rev-vdW-DF2 run on CsCl-type potassium hydride finished: average volume per atom = 18.9 Å³ per atom; vs expt.: KH (Fm-3m): volume = 23.15 Å³/atom (diffraction)
Tersoff (force field) run on hexagonal-diamond Ge (P63/mmc) finished: average volume per atom = 22.6 Å³ per atom; vs expt.: Ge (Fd-3m): volume = 22.63 Å³/atom (diffraction)
r2SCAN+D4 run on AsBrCl₄ (P4̄3m) finished: average volume per atom = 34.1 Å³ per atom
PET-MAD-S 1.6 (machine-learned potential) run on α-titanium (P6₃/mmc), at 6 GPa finished: average volume per atom = 16.4 Å³ per atom; vs expt.: Ti (P63/mmc) at ambient pressure: volume = 17.66 Å³/atom (diffraction)
r2SCAN+rVV10 run on tetragonal barium peroxide finished: average volume per atom = 16.3 Å³ per atom; vs expt.: volume = 16.33 Å³/atom (diffraction)
DFT (LDA) run on cooperite (platinum(II) sulfide) finished: average volume per atom = 18.0 Å³ per atom; vs expt.: volume = 18.36 Å³/atom (diffraction)
DFT (r2SCAN) run on sodium disilicate (Ccc2) finished: average volume per atom = 13.7 Å³ per atom; vs expt.: Na2Si2O5 (P21/c): volume = 12.80 Å³/atom (diffraction)
DFT (r2SCAN) run on PtGeSe (P2₁3) finished: average volume per atom = 18.6 Å³ per atom; vs expt.: PtGeSe (Pca21): volume = 18.24 Å³/atom (diffraction)
r2SCAN+rVV10 run on KHgAs (P6₃/mmc) finished: average volume per atom = 29.0 Å³ per atom; vs expt.: volume = 29.24 Å³/atom (diffraction)
hybrid DFT (HSE06) run on sodium hafnate (C2/m) finished: average volume per atom = 12.3 Å³ per atom
r2SCAN+rVV10 run on Rb2Ge2Si2O7 (P-31m) finished: average volume per atom = 15.6 Å³ per atom
DFT (LDA) run on matlockite-type BaFCl, at 3 GPa finished: average volume per atom = 20.7 Å³ per atom; vs expt.: BaFCl (P4/nmm) at ambient pressure: volume = 23.25 Å³/atom (diffraction)
DFT (r2SCAN) run on La₂Rh₂InSnGe₂ (Immm) finished: average volume per atom = 22.6 Å³ per atom
DFT-PBEsol run on Pd2HgH2 (I4/mmm) finished: average volume per atom = 11.0 Å³ per atom
DFT (r2SCAN) run on TiAl3-type NbGa₃, biaxially strained by +1.5% in the (001) plane finished: average volume per atom = 16.0 Å³ per atom; vs expt.: unstrained NbGa3 (I4/mmm): volume = 15.69 Å³/atom (diffraction)
MACE-MPA-0+D3(BJ) (machine-learned potential) run on Bi2S3 (R-3m) finished: average volume per atom = 25.8 Å³ per atom; vs expt.: Bi2S3 (Pnma): volume = 25.35 Å³/atom (diffraction)
DFT (r2SCAN) run on Pb₂HoSbO₆ (P2₁/c) finished: average volume per atom = 14.3 Å³ per atom
DFT-PBEsol run on Mn₅Si₃ (P6₃/mcm) finished: average volume per atom = 11.0 Å³ per atom; vs expt.: volume = 12.38 Å³/atom (diffraction)
r2SCAN+U run on ferric oxide (P6₃/mmc) finished: average volume per atom = 10.7 Å³ per atom; vs expt.: Fe2O3 (R-3c): volume = 10.06 Å³/atom (diffraction)
DFT (r2SCAN) run on Ni₅Pd₆S₂ (I4̄m2) finished: average volume per atom = 13.8 Å³ per atom
PET-OMAD-S (machine-learned potential) run on Ta₅W₂C₇ (R3̄m) finished: average volume per atom = 10.8 Å³ per atom
DFT-PBE run on Ba2ZnO2Se (P4/mmm) finished: average volume per atom = 21.1 Å³ per atom
DFT-PBEsol run on PtCuAl₃ (P3m1) finished: average volume per atom = 15.3 Å³ per atom
r2SCAN+rVV10 run on SrCuGe (P6₃/mmc) finished: average volume per atom = 23.0 Å³ per atom